First-principles data

Formula  Symmetry  System  Method  Remark  Result  experiment
Zr4RhSi  P4/mcc  -  r²SCAN  -  energy above the ground-state hull 43 meV atom⁻¹; atomisation energy per atom 6.14 eV/atom; density of states at the Fermi level 0.89 per eV per atom; unrenormalized Sommerfeld coefficient γ_0 12.60 mJ/(mol K²); ρ 6.99 g cm⁻³  -
Sc4PS3  Pm-3m, No. 221  -  PET-OMAD-S (machine-learned potential)  -  average linear thermal expansion coefficient at 300 K 9.028 ×10⁻⁶ K⁻¹; Gruneisen gamma at 300 K 1.352; C_p(300 K) 178.88 J/(mol K); standard entropy at 298.15 K 192.24 J/(mol K)  -
ZrTeSe4  P2/m, No. 10  -  r2SCAN+rVV10  -  vibrational entropy at 50 K 36.6 J/(mol K); vibrational entropy at 100 K 96.6 J/(mol K); vibrational entropy at 200 K 184.2 J/(mol K); vibrational entropy at 298 K 240.6 J/(mol K); vibrational entropy at 600 K 343.2 J/(mol K); vibrational entropy at 1000 K 418.8 J/(mol K)  -
Ca3CoC4  C2/m  +1% biaxial strain in the (100) plane, other dimensions held  PBEsol+DMFT  -  electronic specific-heat coefficient γ 19.656 mJ/(mol K²)  -
VCoP  P21/m, No. 11  -  r²SCAN  -  energy above the ground-state hull 18 meV atom⁻¹; atomisation energy per atom 5.08 eV/atom; density of states at the Fermi level 0.12 per eV per atom; unrenormalized Sommerfeld coefficient γ_0 0.87 mJ/(mol K²); ρ 6.86 g cm⁻³  -
CoNiIr2  P4/mmm  -  PBEsol+DMFT  -  electronic specific-heat coefficient γ 24.832 mJ/(mol K²)  -
Pm2TbIn3Te6  C2/m, No. 12  -  r2SCAN+rVV10  4f levels left out  energy above the ground-state hull 31 meV atom⁻¹; density of states at the Fermi level 0.02 per eV per atom; unrenormalized Sommerfeld coefficient γ_0 0.7 mJ/(mol K²); ρ 6.33 g cm⁻³; formation energy per atom including spin-orbit coupling -1.137 eV/atom  -
Hf3Mn2Ni  P4/mmm, No. 123  -  r²SCAN  -  energy above the ground-state hull 112 meV atom⁻¹; atomisation energy per atom 5.18 eV/atom; density of states at the Fermi level 0.49 per eV per atom; unrenormalized Sommerfeld coefficient γ_0 6.90 mJ/(mol K²); ρ 12.49 g cm⁻³; formation energy per atom including spin-orbit coupling -0.161 eV/atom  -
La3Fe  Cmcm, No. 63  -  r²SCAN  -  energy above the ground-state hull 159 meV atom⁻¹; atomisation energy per atom 3.96 eV/atom; density of states at the Fermi level 0.93 per eV per atom; unrenormalized Sommerfeld coefficient γ_0 8.80 mJ/(mol K²); ρ 6.24 g cm⁻³  -
MnRuP4  P2/m, No. 10  -  PBEsol+DMFT  -  electronic specific-heat coefficient γ 25.590 mJ/(mol K²)  -
pyrophanite (MnTiO3)  R-3  -  r2SCAN+U  -  average atomic volume at 300 K 11.04 Å^3/atom; crystal density (300 K) 4.54 g cm⁻³; static bulk modulus B_0 173 GPa; K(T = 0 K) 169 GPa; K(T = 300 K) 166 GPa; constant-pressure heat capacity at 300 K 97.5 J/(mol K)  volume = 10.89 Å³/atom (diffraction), density = 4.605 g/cm³ (pyrophanite, ilmenite type, 298 K, X-ray diffraction), bulk modulus = 170 GPa, heat capacity = 100.1 J/(mol K) (298 K)
AgAu2Sn4  R-3m, No. 166  -  r²SCAN  -  energy above the ground-state hull 42 meV atom⁻¹; atomisation energy per atom 3.29 eV/atom; density of states at the Fermi level 0.36 per eV per atom; unrenormalized Sommerfeld coefficient γ_0 6.02 mJ/(mol K²); ρ 9.64 g cm⁻³; formation energy per atom including spin-orbit coupling -0.049 eV/atom  -
Fe2Ni5Ga  P4/mmm  -  r2SCAN, harmonic, at constant volume  -  C_V(298 K) from r2SCAN harmonic phonons 184.0 J/(mol K)  -
NiGe  P4/nmm  -  r2SCAN, harmonic  -  band-edge frequency ratio f_upper/f_lower of the first phononic bandgap calculated with r2SCAN (1 if no gap exists) 1; zero-point energy (ZPE) calculated with r2SCAN 31.6 meV atom⁻¹; phonon entropy at 298 K calculated with r2SCAN 64.4 J/(mol K)  -
HfV3N2  Amm2, No. 38  lattice parameters set to HfZr3N2 values  PBEsol+DMFT  -  electronic specific-heat coefficient γ 54.924 mJ/(mol K²)  -
ordered Hg0.5Cd0.5Br2  R-3m, No. 166  -  r2SCAN+rVV10, harmonic  -  band-edge frequency ratio f_upper/f_lower of the first phononic bandgap calculated with r2SCAN (1 if no gap exists) 1; zero-point energy (ZPE) calculated with r2SCAN 17.6 meV atom⁻¹; phonon entropy at 298 K calculated with r2SCAN 145.5 J/(mol K)  -